r2SCAN+rVV10 run on tellurium disulfide [R3̄m] finished: shear modulus μ = 17 GPa, elastic modulus = 44 GPa
r2SCAN run on Al₃CoY₃Si₂ [P6̄2m] finished: shear modulus μ = 78.8 GPa, elastic modulus = 188 GPa, Poisson's coefficient ν = 0.19, calculated density = 4.55 g/cm3, hydrostatic bulk modulus = 100 GPa, universal anisotropy = 0.32
r2SCAN run on pyrite-type platinum diphosphide finished: shear modulus μ = 133 GPa, elastic modulus = 324 GPa
r2SCAN+rVV10 run on Sr3Ca2Sb3 [P63/mcm] finished: shear modulus μ = 26.1 GPa, elastic modulus = 63.4 GPa, Poisson's coefficient ν = 0.21, calculated density = 4.37 g/cm3, hydrostatic bulk modulus = 35.7 GPa, universal anisotropy = 0.31
r2SCAN run on Ru₇Sc₄Si₆ [Im3̄m] finished: shear modulus μ = 90.1 GPa, elastic modulus = 232 GPa, Poisson's coefficient ν = 0.29, calculated density = 6.87 g/cm3, hydrostatic bulk modulus = 183 GPa, universal anisotropy = 0.01
r2SCAN run on ZnCu₂O₃ [Pmmn] finished: shear modulus μ = 46.4 GPa, elastic modulus = 122 GPa, Poisson's coefficient ν = 0.31, calculated density = 6.50 g/cm3, hydrostatic bulk modulus = 84.2 GPa, universal anisotropy = 2.0
r2SCAN run on Al₃PtNi₂Zr₃ [P6̄2m] finished: shear modulus μ = 54.9 GPa, elastic modulus = 147 GPa, Poisson's coefficient ν = 0.34, calculated density = 7.45 g/cm3, hydrostatic bulk modulus = 151 GPa, universal anisotropy = 2.1
r2SCAN run on Pt₃Ni₃Hf₂ [Pmmm] finished: shear modulus μ = 106 GPa, elastic modulus = 274 GPa, Poisson's coefficient ν = 0.30, calculated density = 16 g/cm3, hydrostatic bulk modulus = 223 GPa, universal anisotropy = 0.21
r2SCAN+rVV10 run on cadmium(II) selenide [P6₃mc] finished: shear modulus μ = 14.3 GPa, elastic modulus = 39.4 GPa, Poisson's coefficient ν = 0.38, calculated density = 5.60 g/cm3, hydrostatic bulk modulus = 54.0 GPa, universal anisotropy = 0.23; vs expt.: CdSe (F-43m): Young's modulus = 53 GPa (film, on GaSb (211)B substrate, nanoindentation); CdSe (hexagonal, P63mc): density = 5.67 g/cm³; CdSe (wurtzite, P63mc): bulk modulus = 53 GPa
r2SCAN run on Au₅Y₄Ba [P4/mmm] finished: shear modulus μ = 28.0 GPa, elastic modulus = 75.0 GPa, Poisson's coefficient ν = 0.34, calculated density = 10 g/cm3, hydrostatic bulk modulus = 78.4 GPa, universal anisotropy = 0.08
r2SCAN run on LaIr4Zn [P-6m2] finished: shear modulus μ = 87.1 GPa, elastic modulus = 230 GPa, Poisson's coefficient ν = 0.32, calculated density = 15.3 g/cm3, hydrostatic bulk modulus = 211 GPa, universal anisotropy = 0.20
PBEsol run on Rh₂₃FeNb₈ [P4/mmm] finished: shear modulus μ = 157 GPa, elastic modulus = 396 GPa
r2SCAN run on AlIrU [P6̄2m] finished: shear modulus μ = 56.7 GPa, elastic modulus = 151 GPa, Poisson's coefficient ν = 0.33, calculated density = 13.3 g/cm3, hydrostatic bulk modulus = 142 GPa, universal anisotropy = 0.27
r2SCAN run on Sn₄ZnCo₂ [R3̄m] finished: shear modulus μ = 46.6 GPa, elastic modulus = 120 GPa, Poisson's coefficient ν = 0.29, calculated density = 8.20 g/cm3, hydrostatic bulk modulus = 95.8 GPa, universal anisotropy = 0.31
r2SCAN run on Sn₃In₃La₂ [Pmmm] finished: shear modulus μ = 26 GPa, elastic modulus = 68 GPa
r2SCAN run on Au₃MgBa₂Ge₄ [P4̄m2] finished: shear modulus μ = 33.7 GPa, elastic modulus = 86.8 GPa, Poisson's coefficient ν = 0.29, calculated density = 8.50 g/cm3, hydrostatic bulk modulus = 68.7 GPa, universal anisotropy = 0.26
r2SCAN run on InPt₆W [P4/mmm] finished: shear modulus μ = 86.4 GPa, elastic modulus = 232 GPa, Poisson's coefficient ν = 0.34, calculated density = 19.3 g/cm3, hydrostatic bulk modulus = 245 GPa, universal anisotropy = 0.12
r2SCAN+rVV10 run on C₃H₁₁N₆O₃PS₂ [P1̄] finished: shear modulus μ = 8.3 GPa, elastic modulus = 21.7 GPa, Poisson's coefficient ν = 0.30, calculated density = 1.73 g/cm3, hydrostatic bulk modulus = 15.7 GPa, universal anisotropy = 4.4
r2SCAN run on Mg₆LaSi₂ [P4/mmm] finished: shear modulus μ = 38.0 GPa, elastic modulus = 92.4 GPa, Poisson's coefficient ν = 0.22, calculated density = 2.86 g/cm3, hydrostatic bulk modulus = 54.0 GPa, universal anisotropy = 0.11
r2SCAN run on YNiRuGa2 [I-4m2] finished: shear modulus μ = 44.7 GPa, elastic modulus = 120 GPa, Poisson's coefficient ν = 0.34, calculated density = 7.60 g/cm3, hydrostatic bulk modulus = 123 GPa, universal anisotropy = 0.48
r2SCAN run on Na2Ca3Ta2O9 [R32] finished: shear modulus μ = 46.2 GPa, elastic modulus = 114 GPa, Poisson's coefficient ν = 0.23, calculated density = 4.98 g/cm3, hydrostatic bulk modulus = 64.7 GPa, universal anisotropy = 0.84
r2SCAN run on CrFeB4 [Pmmn] finished: shear modulus μ = 226 GPa, elastic modulus = 531 GPa
r2SCAN run on Cu₂RhY₃ [P3̄m1] finished: shear modulus μ = 36.2 GPa, elastic modulus = 95.4 GPa, Poisson's coefficient ν = 0.32, calculated density = 6.71 g/cm3, hydrostatic bulk modulus = 87.2 GPa, universal anisotropy = 0.01
r2SCAN+U run on FeMnSr₂O₆ [Fm3̄m] finished: shear modulus μ = 100 GPa, elastic modulus = 246 GPa, Poisson's coefficient ν = 0.22, calculated density = 5.57 g/cm3, hydrostatic bulk modulus = 149 GPa, universal anisotropy = 0.03